Calculations on La3GeC in Pnma with r²SCAN yield a mean atomic volume of 27.0 A^3/atom. With HSE06+D3, we obtain for tetragonal HgIn₂Te₄ in I-42m a mean atomic volume of 33.2 A^3/atom. In experiments on HgIn2Te4 (I-4), the volume is 33.81 Å³/atom (diffraction).